Simulation summary

[LDA] As3 Ga1 In3 N1 (R3m): average DOS within approximately ±0.2 eV of the Fermi level = 0.126 states/eV per atom
[PBEsol] P4 S1 Y5 (I4/m): average DOS within approximately ±0.2 eV of the Fermi level = 0.175 states/eV per atom, modulus of rigidity (Hill average) = 64.99 GPa, Young's modulus E in the Hill approximation = 158.6 GPa, C11 = 210.4 GPa, C12 = 46.39 GPa, C13 = 26.43 GPa
[r2SCAN] Ag1 Pt2, (11-20) film, t_film ≈ 12 Å, surface ∥ parent {110}_cubic: average DOS within approximately ±0.2 eV of the Fermi level = 1.071 states/eV per atom
[WC] Mo1 N1 (Pm-3m): average DOS within approximately ±0.2 eV of the Fermi level = 0.399 states/eV per atom
[WC] Cu3 Pd5 (P4/mmm): average DOS within approximately ±0.2 eV of the Fermi level = 1.147 states/eV per atom
[r2SCAN] Al3 Zn2 (R-3m): average DOS within approximately ±0.2 eV of the Fermi level = 0.329 states/eV per atom, ħω_p (directional average) = 10.26 eV, unscreened plasma energy in the basal plane = 10.14 eV, Drude plasma energy ħω_p along the c axis = 10.48 eV, directionally averaged resistivity–mean free path product = 6.564 10⁻¹⁶ Ω m², bulk resistivity × MFP, basal plane = 6.579 10⁻¹⁶ Ω m²
[r2SCAN] ordered Mg1.5Zn0.5Ag (Cmmm): average DOS within approximately ±0.2 eV of the Fermi level = 0.259 states/eV per atom, ħω_p (directional average) = 7.846 eV, directionally averaged resistivity–mean free path product = 10.30 10⁻¹⁶ Ω m²
[BEEF-vdW] CsCl-type LaIn (Pm-3m): average DOS within approximately ±0.2 eV of the Fermi level = 0.626 states/eV per atom, mean Fermi speed = 3.524 10⁵ m/s, modulus of rigidity (Hill average) = 21.42 GPa, Young's modulus E in the Hill approximation = 55.72 GPa, C11 = 58.26 GPa, C12 = 40.66 GPa
[rev-vdW-DF2] 1T-TaS2 (P-3m1), -0.75% uniaxial deformation along [11-20]: average DOS within approximately ±0.2 eV of the Fermi level = 0.485 states/eV per atom, mean Fermi speed = 5.386 10⁵ m/s, energy difference ΔE with respect to the unstrained lattice = 0.579 meV/atom, uniaxial stress (+ tensile, − compressive) = -1.251 GPa
[WC] SrPt3Al2 (P6/mmm): average DOS within approximately ±0.2 eV of the Fermi level = 0.280 states/eV per atom
[PBEsol] In3 Sc4 Te1 (Cmmm): average DOS within approximately ±0.2 eV of the Fermi level = 0.703 states/eV per atom
[r2SCAN] Ag2 Al5 Cu3 (Cm), (100) plane strained biaxially by -2.4%, remaining dimensions unchanged: average DOS within approximately ±0.2 eV of the Fermi level = 0.213 states/eV per atom, average of the two in-plane principal stresses (tension taken as positive) = -7.244 GPa
[MS-PBEl] MgHf4N5 (Immm), on the lattice of MgTi4N5: average DOS within approximately ±0.2 eV of the Fermi level = 0.176 states/eV per atom
[BLYP] ordered Hf1.5Ti0.5Fe (Amm2): average DOS within approximately ±0.2 eV of the Fermi level = 1.082 states/eV per atom, near-E_F spin polarization = -6.33 %, maximum local spin moment = 0.461 μ_B
[BEEF-vdW] Ba2 Cu1 O6 W1 (I4/mmm), biaxial ε_∥ = +2%, (001) plane: average DOS within approximately ±0.2 eV of the Fermi level = 0.172 states/eV per atom, near-E_F spin polarization = -79.46 %, maximum local spin moment = 0.613 μ_B
[PBEsol+SOC] Ag1 Cu2 (P4/nmm): average DOS within approximately ±0.2 eV of the Fermi level = 0.308 states/eV per atom
[PBEsol+SOC] Ir1 Sr2, (110) film, ≈8 Å thick, Ir → Co substitution at the outermost Ir sites: average DOS within approximately ±0.2 eV of the Fermi level = 1.319 states/eV per atom, maximum local spin moment = 1.304 μ_B, magnitude of the largest atomic orbital magnetic moment = 0.191 μ_B
[r2SCAN] Al1 Co2 Fe1 (Fm-3m), ε = +1.5% along [111], all other strain components zero: average DOS within approximately ±0.2 eV of the Fermi level = 0.316 states/eV per atom, mean Fermi speed = 5.500 10⁵ m/s, near-E_F spin polarization = 18.97 %, maximum local spin moment = 2.957 μ_B, energy difference ΔE with respect to the unstrained lattice = 3.155 meV/atom, uniaxial stress (+ tensile, − compressive) = 5.779 GPa; vs expt.: CoFe0.5Al0.5 (Pm-3m): ordered moment = 2.68 μB (film, 10 nm, for Fe, 300 K, XMCD sum rules)
[MS2] tetragonal YC2, -1% uniaxial deformation along [110]: average DOS within approximately ±0.2 eV of the Fermi level = 0.254 states/eV per atom, mean Fermi speed = 9.306 10⁵ m/s
[rev-vdW-DF2] In3 Pd2 (P6_3/mmc) (remark: doubtful): average DOS within approximately ±0.2 eV of the Fermi level = 0.495 states/eV per atom
[PBEsol] Cu3 Rh1 Sc4 (P4/mmm): average DOS within approximately ±0.2 eV of the Fermi level = 0.735 states/eV per atom, modulus of rigidity (Hill average) = 40.87 GPa, Young's modulus E in the Hill approximation = 109.0 GPa, C11 = 145.5 GPa, C12 = 96.45 GPa, C13 = 86.44 GPa
[LDA] VMnAl2 (P4/mmm), +1.5% biaxial strain in the (001) plane: average DOS within approximately ±0.2 eV of the Fermi level = 0.632 states/eV per atom, mean Fermi speed = 3.198 10⁵ m/s, near-E_F spin polarization = -28.32 %, maximum local spin moment = 1.964 μ_B, E_MAE (easy axis > 0) = 0.083 meV/atom, MAE density (easy axis if positive) = 1.030 MJ/m³
[HSE06] Ga1 Mg4 Pb1 Pt2 (P-6m2): average DOS within approximately ±0.2 eV of the Fermi level = 0.163 states/eV per atom
[PBEsol] YNi2Si2 (I4/mmm): average DOS within approximately ±0.2 eV of the Fermi level = 0.620 states/eV per atom
[r2SCAN+D3(BJ)-ATM] BaSr2RhO5 (Immm), (010) surface, 5.9 Å film: average DOS within approximately ±0.2 eV of the Fermi level = 0.318 states/eV per atom, near-E_F spin polarization = -95.45 %, maximum local spin moment = 0.463 μ_B
[N12] V2In (I4/mmm), -3% biaxial strain in the (001) plane: average DOS within approximately ±0.2 eV of the Fermi level = 0.675 states/eV per atom, mean Fermi speed = 3.652 10⁵ m/s, energy difference ΔE with respect to the unstrained lattice = 24.53 meV/atom, average of the two in-plane principal stresses (tension taken as positive) = -8.512 GPa
[optPBE-vdW] Ag1 Au6 Ti1 (C2/m): average DOS within approximately ±0.2 eV of the Fermi level = 0.534 states/eV per atom
[r2SCAN+rVV10] C1 Te2 (P-3m1): average DOS within approximately ±0.2 eV of the Fermi level = 0.597 states/eV per atom, mean Fermi speed = 7.059 10⁵ m/s, energy per atom referenced to the Ibam structure = 252.8 meV/atom
[LDA] Cd1 Ir5 (P4/mmm), in the Pt5Cd lattice: average DOS within approximately ±0.2 eV of the Fermi level = 1.030 states/eV per atom
[rev-vdW-DF2] Au8 Ga2 Sb1(110) (C2/m), 3.7 Å thick layer: average DOS within approximately ±0.2 eV of the Fermi level = 0.338 states/eV per atom
[r2SCAN] Nb1 Ti1 (Pm-3m): average DOS within approximately ±0.2 eV of the Fermi level = 1.961 states/eV per atom, mean Fermi speed = 3.914 10⁵ m/s
[PBEsol+SOC] Pt2 Sn1 U2 (P4/mbm): average DOS within approximately ±0.2 eV of the Fermi level = 2.203 states/eV per atom, maximum local spin moment = 1.341 μ_B, magnitude of the largest atomic orbital magnetic moment = 1.900 μ_B